## B-vanadia (V2O5)
r2SCAN meta-GGA results
isochoric heat capacity (50 K): 9.1 J/(mol K)
isochoric heat capacity (100 K): 39.2 J/(mol K)
isochoric heat capacity (200 K): 93.1 J/(mol K)
isochoric heat capacity (298 K): 123.2 J/(mol K)
isochoric heat capacity (600 K): 157.5 J/(mol K)
isochoric heat capacity (1000 K): 168.0 J/(mol K)
observed: V2O5 (Pmmn): heat capacity 127.7 J/(mol K) (298.15 K, evaluated compilation)

## Rb2NaCoF6 in Immm, #71
r2SCAN+U results
isochoric heat capacity (50 K): 62 J/(mol K)
isochoric heat capacity (100 K): 133 J/(mol K)
isochoric heat capacity (200 K): 199 J/(mol K)
isochoric heat capacity (298 K): 223 J/(mol K)
isochoric heat capacity (600 K): 242 J/(mol K)
isochoric heat capacity (1000 K): 247 J/(mol K)

## Mo3Al8 in C2/m
r2SCAN meta-GGA results
isochoric heat capacity (50 K): 21 J/(mol K)
isochoric heat capacity (100 K): 98 J/(mol K)
isochoric heat capacity (200 K): 199 J/(mol K)
isochoric heat capacity (298 K): 235 J/(mol K)
isochoric heat capacity (600 K): 264 J/(mol K)
isochoric heat capacity (1000 K): 271 J/(mol K)

## Sr4SbPO in I4mm, #107
r2SCAN+rVV10 results
isochoric heat capacity (50 K): 69.3 J/(mol K)
isochoric heat capacity (100 K): 121.1 J/(mol K)
isochoric heat capacity (200 K): 154.7 J/(mol K)
isochoric heat capacity (298 K): 164.5 J/(mol K)
isochoric heat capacity (600 K): 172.2 J/(mol K)
isochoric heat capacity (1000 K): 173.6 J/(mol K)

## Mg4MnTe5 in I-4, #82
r2SCAN+rVV10 results
isochoric heat capacity (50 K): 97 J/(mol K)
isochoric heat capacity (100 K): 165 J/(mol K)
isochoric heat capacity (200 K): 220 J/(mol K)
isochoric heat capacity (298 K): 235 J/(mol K)
isochoric heat capacity (600 K): 246 J/(mol K)
isochoric heat capacity (1000 K): 248 J/(mol K)

## SrDy2S4 in Pnma, #62
r2SCAN meta-GGA results
isochoric heat capacity (50 K): 50.4 J/(mol K)
isochoric heat capacity (100 K): 106.4 J/(mol K)
isochoric heat capacity (200 K): 150.5 J/(mol K)
isochoric heat capacity (298 K): 163.1 J/(mol K)
isochoric heat capacity (600 K): 171.5 J/(mol K)
isochoric heat capacity (1000 K): 173.6 J/(mol K)

## Cu2SnSeS2 in Cmc2_1, #36
r2SCAN meta-GGA results
isochoric heat capacity (50 K): 51.6 J/(mol K)
isochoric heat capacity (100 K): 94.2 J/(mol K)
isochoric heat capacity (200 K): 129.0 J/(mol K)
isochoric heat capacity (298 K): 139.2 J/(mol K)
isochoric heat capacity (600 K): 147.0 J/(mol K)
isochoric heat capacity (1000 K): 148.8 J/(mol K)

## BaSn(PO4)2 in P-3
r2SCAN meta-GGA results
isochoric heat capacity (50 K): 42 J/(mol K)
isochoric heat capacity (100 K): 92 J/(mol K)
isochoric heat capacity (200 K): 158 J/(mol K)
isochoric heat capacity (298 K): 199 J/(mol K)
isochoric heat capacity (600 K): 259 J/(mol K)
isochoric heat capacity (1000 K): 283 J/(mol K)

## Mg2Al17 in R-3m, #166
r2SCAN meta-GGA results
isochoric heat capacity (50 K): 101 J/(mol K)
isochoric heat capacity (100 K): 253 J/(mol K)
isochoric heat capacity (200 K): 388 J/(mol K)
isochoric heat capacity (298 K): 431 J/(mol K)
isochoric heat capacity (600 K): 462 J/(mol K)
isochoric heat capacity (1000 K): 469 J/(mol K)

## RbAuI3 in C2/m
r2SCAN+rVV10 results
isochoric heat capacity (50 K): 89.0 J/(mol K)
isochoric heat capacity (100 K): 111.5 J/(mol K)
isochoric heat capacity (200 K): 121.0 J/(mol K)
isochoric heat capacity (298 K): 123.0 J/(mol K)
isochoric heat capacity (600 K): 124.5 J/(mol K)
isochoric heat capacity (1000 K): 124.5 J/(mol K)

## palladium dinitrate (Pd(NO3)2) in P2_1/c, #14
r2SCAN+rVV10 results
isochoric heat capacity (50 K): 28.8 J/(mol K)
isochoric heat capacity (100 K): 65.7 J/(mol K)
isochoric heat capacity (200 K): 108.0 J/(mol K)
isochoric heat capacity (298 K): 135.0 J/(mol K)
isochoric heat capacity (600 K): 183.6 J/(mol K)
isochoric heat capacity (1000 K): 206.1 J/(mol K)

## CsBi2CuS4 in Cmc21
r2SCAN+rVV10 results
isochoric heat capacity (50 K): 87.2 J/(mol K)
isochoric heat capacity (100 K): 142.4 J/(mol K)
isochoric heat capacity (200 K): 180.0 J/(mol K)
isochoric heat capacity (298 K): 190.4 J/(mol K)
isochoric heat capacity (600 K): 196.8 J/(mol K)
isochoric heat capacity (1000 K): 198.4 J/(mol K)